Simulation summary

1. SrI2 (Pnma): r2SCAN+rVV10 volume 38.2 Å³ per atom [experimental value: volume 42.38 Å³/atom (diffraction)]
2. MnBr2 (I-42d): r2SCAN+rVV10 density 3.93 g/cm³, cohesive energy 3.29 eV/atom [experimental value: MnBr2 (CdI2 type, P-3m1): density 4.385 g/cm³ (298 K, pycnometry in toluene); MnBr2 (P-3m1): cohesive energy 3.09 eV per atom (heats of formation)]
3. K2C2 (Pnma): DFT (r2SCAN) volume 23.8 Å³ per atom [experimental value: K2C2 (C2/m): volume 32.07 Å³/atom (diffraction)]
4. GaScInN3 (I4mm): PW91 calculated smallest direct gap 1.054 eV
5. AlBAs2 (P-4m2), +1% biaxial strain in the (001) plane: PBE+D3(BJ) hole mass (harmonic mean over directions) 0.221 m_e, energy relative to the unstrained cell 1.858 meV/atom, mean in-plane stress, positive in tension 1.618 GPa
6. CaBiO2Cl (P21/m): DFT (r2SCAN) density 5.31 g/cm³, energy above competing phases -63 meV/atom, cohesive energy 4.50 eV/atom
7. LaPtSi (I41md): DFT (r2SCAN) net magnetic moment 0.00 μB per atom
8. OsV3 (Fm-3m): DFT (r2SCAN) formation energy -0.42 eV per atom
9. BeLiB2N3 (Cmcm): r2SCAN+rVV10 volume 8.9 Å³ per atom
10. Rb5Br7 (P2/m): DFT (r2SCAN) density 3.24 g/cm³, energy above competing phases 12 meV/atom, cohesive energy 2.76 eV/atom
11. NbKO2 (P63/mmc): r2SCAN with spin-orbit coupling spin splitting at the valence edge in r2SCAN 0.000 meV, Rashba coefficient of the valence edge in r2SCAN 0.00 eV Å, spin splitting at the conduction edge in r2SCAN 0.000 meV, Rashba coefficient of the conduction edge in r2SCAN 0.00 eV Å, valley splitting of the valence edge in r2SCAN 0.000 meV
12. ZnO, +0.75% uniaxial strain parallel to [0001]: DFT-PBEsol elastic constant C33 222.0 GPa, elastic constant C44 35.12 GPa, energy relative to the unstrained cell 0.205 meV/atom, uniaxial stress, positive in tension 1.111 GPa, Poisson's ratio (Hill average) 0.374, longitudinal speed of sound in a polycrystal 5.894 km/s [experimental value: unstrained ZnO (P63mc): C44 42.47 GPa, longitudinal speed of sound 6.33 km/s; unstrained ZnO (wurtzite, P63mc): Poisson's ratio 0.357 (single crystal, 293 K, Hill average from single-crystal constants, ultrasonic pulse); unstrained ZnO (zincite, P63mc): C33 210.9 GPa (single crystal, 298 K)]
13. SnAuTh (Imm2): DFT (r2SCAN) states at Fermi level 0.345 per eV per atom
14. LaCl3 (P63/mmc): DFT (r2SCAN) volume 24.6 Å³ per atom
15. WTiBaO6 (P312): hybrid DFT (HSE06) net magnetic moment 0.00 μB per atom
16. SrPF7 (P4212): DFT (r2SCAN) volume 12.9 Å³ per atom
17. Ta2MgS4 (Pnnm): DD-r2SCANH with spin-orbit coupling calculated band gap 0.95 eV
18. GaMn3O6 (Ia-3): r2SCAN+U net magnetic moment 0.00 μB per atom
19. VTaO5 (Pnma): hybrid DFT (HSE06) calculated widest gap near the Fermi level 3.433 eV, calculated gap between filled and empty levels 3.433 eV
20. Zn2CdO3 (I-4m2): DFT-PBE calculated band gap 0.22 eV
21. NbIn8S (P-3m1): DFT (r2SCAN) density 7.02 g/cm³, cohesive energy 3.02 eV/atom, states at Fermi level 0.447 per eV per atom
22. β-SrCN2 (R-3m): DFT (r2SCAN) density-of-states mass of the electrons 0.593 mₑ, electron mass in the lightest direction 0.53 mₑ, electron mass in the heaviest direction 0.762 mₑ, least vertical distance from the electrons' band to the next, near its edge 3.41 eV, density-of-states mass of the holes 2.323 mₑ, hole mass in the lightest direction 0.648 mₑ
23. BiBaO2I (Cmcm): PET-OMAD, quasi-harmonic to first order (on a structure that the potential relaxed and DFT didn't) mean linear thermal expansion at 300 K by a learned potential 19.9 10⁻⁶/K, thermal expansion along a at 300 K by a learned potential 29.3 10⁻⁶/K, thermal expansion along b at 300 K by a learned potential 10.4 10⁻⁶/K, thermal expansion along c at 300 K by a learned potential 19.9 10⁻⁶/K
24. InS, 2D sheet, bilayer, one layer rotated by 180°, S at the hollow site: PBE+D3(BJ) binding energy of the two layers 0.289 J/m²
25. InPd2Sr2 (C2/c): DFT (r2SCAN) width of the hyperbolic range of photon energy 0.00 eV, chroma C* 10, lightness L* 81, redness a* 0.00, yellowness b* 10, least plasma energy over polarisations 2.03 eV
26. BaO (P4/nmm): r2SCAN, of the electrons alone, at long wavelengths refractive index 2.070, birefringence 0.147 [experimental value: BaO (Fm-3m): refractive index 1.883 (long-wavelength limit, n infinity)]
27. As incorporated into Al6Ga30N36: VASP (PBE+U) level above the valence edge 0.3157 eV, barrier to hole capture 0.00439 eV, DLTS peak temperature 150 K, luminescence energy 3.06 eV
28. ZnMgSi2O6 (Pbcn): DFT (r2SCAN) formation energy -2.77 eV per atom
29. CaI2O8 (P2): hybrid DFT (HSE06) calculated least direct gap 3.39 eV
30. La2C3N6 (R-3c): r2SCAN+rVV10 density 3.13 g/cm³, cohesive energy 6.37 eV/atom
31. HfPtSi (F-43m), +1.5% biaxial strain in the (111) plane: RPBE volume 19.7 Å³ per atom [experimental value: unstrained HfPtSi (Pnma): volume 15.91 Å³/atom (diffraction)]
32. RbBF4 (P4/n): DFT (r2SCAN) volume 14.4 Å³ per atom [experimental value: RbBF4 (Pnma): volume 15.61 Å³/atom (diffraction)]